Formula  Symmetry  Case  Method  Remark  Result  expt.
Sc2Pt3Cu2  C2/m, monoclinic  -  DFT (r2SCAN)  -  volume 15.9 A^3/atom  -
YPt2Sn2  P4/nmm, tetragonal  -  DFT (r2SCAN)  -  volume-normalised absorption cross-section of a small spherical particle in water over 400–700 nm 20 μm²/μm³; volume-normalised absorption cross-section of a small spherical particle in water over 700–1350 nm 7.2 μm²/μm³  -
Yb2Ti2O7  Fd-3m, cubic  -  HSEsol  -  elastic tensor component C33 397 GPa; elastic tensor component C44 112 GPa; elastic tensor component C66 112 GPa  -
Ca2ZrO4  Pbam, orthorhombic  self-trapped electron polaron  DFT (r2SCAN)  -  energy gain of the trapped state over the delocalized state 0.38 eV; level depth from the CBM (E_CBM − E) 1.38 eV; structural distortion energy ΔE_dist 1.00 eV; hopping energy barrier E_hop 0.05 eV  -
La4Au3Li  Pmm2, orthorhombic  -  SevenNet-0 (machine-learned potential)  -  formation enthalpy -0.60 eV/atom  -
La4CuIn3  Pmm2  +1% uniaxial strain along [010], other dimensions held  DFT (r2SCAN)  without LO-TO splitting  ω_max(Γ) 161 cm⁻¹  -
Ba2GeSb4S10  P42/mbc, tetragonal  La(Ba) defect, in the growth that favours it most  r²SCAN+rVV10 with HSE06 band edges  further charges may be stable  formation energy (E_F = E_g/2) 0.26 eV  -
Mn2NiAuN  P4/mmm, tetragonal  -  DFT (r2SCAN)  -  imaginary part of the interband dielectric function at 3 eV 12; imaginary part of the interband dielectric function at 5 eV 7.5  -
Ni2MnSnO6  R3, rhombohedral  -  r²SCAN+U  -  highest phonon frequency ω_max 704 cm⁻¹; ω_LO,max at Γ 693 cm⁻¹; average phonon frequency ⟨ω⟩ 379 cm⁻¹; equivalent Debye temperature for the first phonon frequency moment 727 K; largest gap in the phonon spectrum 16 cm⁻¹; zero-point vibrational energy 70.5 meV atom⁻¹  -
PdPtCu2  R3m, rhombohedral  -  DFT (r2SCAN)  -  ω_p 6.61 eV; root mean square (RMS) electron velocity on the Fermi surface 7.37 ×10⁵ m/s; product of resistivity and mean free path 8.62 ×10⁻¹⁶ Ω m²; minimum plasma frequency 4.90 eV; max. plasma freq. 7.31 eV; best-axis ρλ 7.01 ×10⁻¹⁶ Ω m²  -
ZnIn2GeN4  I-42m, tetragonal  -  GW (G₀W₀@r²SCAN)  -  calculated E_gap 1.52 eV  -
BaAg2Ta2O7  I4/mmm, tetragonal  -  DFT (r2SCAN)  -  K_0 160 GPa  -
Tl4Ni7(PO4)6  Cm, monoclinic  -  r²SCAN+U  -  Weiss temperature -9.4 K  -
Sn4HgSe5  I4/mmm  -  GAM  -  DOS within ~0.2 eV of E_F 0.300 states/eV per atom  -
MnIr8  I4/mmm, tetragonal  -  TM  -  magnetic moment 0.15 μB per atom  -
niggliite (PtSn)  -  -  HSEsol  -  volume 19.7 A^3/atom  volume = 19.81 Å³/atom (diffraction)
Ba2Ir2Ge2B  C2/m, monoclinic  -  DFT (r2SCAN)  -  total DOS at the Fermi energy calculated with SOC 0.32 per eV per atom  -
Ba5Fe8Co2As10  I4/m  -  DFT (r2SCAN)  -  ρ 6.24 g cm⁻³; decomposition energy (negative if stable) 17 meV atom⁻¹; cohesive energy E_c 4.10 eV/atom; density of states at the Fermi level 0.12 per eV per atom  -
Gd3VO7  C2221, orthorhombic  -  DFT (r2SCAN)  -  energy above the ground-state hull 75 meV atom⁻¹; cohesive energy E_c 6.72 eV/atom; ρ 7.27 g cm⁻³  -
YIr2Al2  P4/nmm, tetragonal  -  DFT (r2SCAN)  -  Fermi-level DOS projected onto Y 4d orbitals (per eV per Y atom) 0.51; Fermi-level DOS projected onto Ir 5d orbitals (per eV per Ir atom) 0.30; Fermi-level DOS projected onto Al 3p orbitals (per eV per Al atom) 0.33  -
(H3O)Al(H5O2)F5·2H2O  Pc, monoclinic  -  r²SCAN+rVV10 and r²SCAN  -  elastic tensor component C46 -4.3 GPa  -
Y3Pt2Ga9  Immm  (123) surface  DFT (r2SCAN)  -  electron work function 4.15 eV  -
ScMg3Au2  Pmc21  (010) surface, ending in Mg over Au  DFT (r2SCAN)  -  outward relaxation of surface Mg atoms relative to the slab center -0.27 Å  -
ordered Cd0.25Hg0.25Zn0.5Te  P-42m, tetragonal  -  PET-MAD-S 1.6 (machine-learned potential)  -  volume 31.8 A^3/atom  -